compound & symmetry & functional & bulk modulus [GPa] & experiment \\
\hline
hexagonal Zr2Be4H3 (zirconium beryllium hydride) & P-6m2 & PBE & 134 & - \\
scheelite calcium tungstate & - & PBEsol & 81 & bulk modulus 78 GPa \\
orthorhombic Eu-Pd-Ga compound EuPdGa2 & Cmcm & r2SCAN & 52 & - \\
Rb3AgCr2O8 & P-3m1 & MACE-MPA-0 (machine-learned potential) & 26 & - \\
cubic Ti (titanium) & Fm-3m & PBE & 108 & Ti (P63/mmc): bulk modulus 106.4 GPa (polycrystal, 293 K, resonant ultrasound spectroscopy) \\
hexagonal Ta2VN3 (tantalum vanadium nitride) & P-62m & r2SCAN & 325 & - \\
orthorhombic Pr2Fe3B12 (praseodymium iron boride) & Pmm2 & PBE & 202 & - \\
CsCl-type AlIr & - & PET-OMAD-S (machine-learned potential) & 227 & - \\
hexagonal Y4Cu5Ge3 (yttrium copper germanide) & P-6m2 & r2SCAN & 95 & - \\
tetragonal PbZnTeO6 & P42nm & r2SCAN+rVV10 & 169 & - \\
monoclinic NaLa2TaO6 (sodium lanthanum tantalum oxide) & P21/c & r2SCAN & 109 & - \\
Ta2Ni3 & Immm & r2SCAN & 223 & - \\
Na2NiO2 & I4/mmm & r2SCAN+rVV10 & 53 & - \\
rhombohedral YAc2CoO6 (yttrium actinium cobalt oxide) & R-3 & r2SCAN+U & 163 & - \\
In4Sb3As & P-43m & PBEsol & 45 & - \\
tetragonal NaYF4 (sodium yttrium fluoride) & I41/amd & r2SCAN & 77 & - \\
rock salt lithium fluoride & - & PBE & 70 & bulk modulus 70 GPa (300 K) \\
L12 Pd3Pb & - & r2SCAN & 146 & - \\
rhombohedral Nb-Be compound NbBe3 & R-3m & r2SCAN & 158 & - \\
cubic W-Ru-Ag compound WRu2Ag & Fm-3m & PBEsol & 277 & - \\
orthorhombic LaFe2Si3 (lanthanum iron silicide) & Cmcm & r2SCAN & 125 & - \\
cubic Co-Cu-Ga compound CoCuGa2 & Fm-3m & PBEsol & 162 & - \\
rhombohedral Ni3Pb2O2 (nickel lead oxide) & R-3m & PET-OMAD-S (machine-learned potential) & 68 & - \\
monoclinic Cs-K-Au-Bi compound CsK2Au3Bi2 & C2/m & r2SCAN+rVV10 & 18 & - \\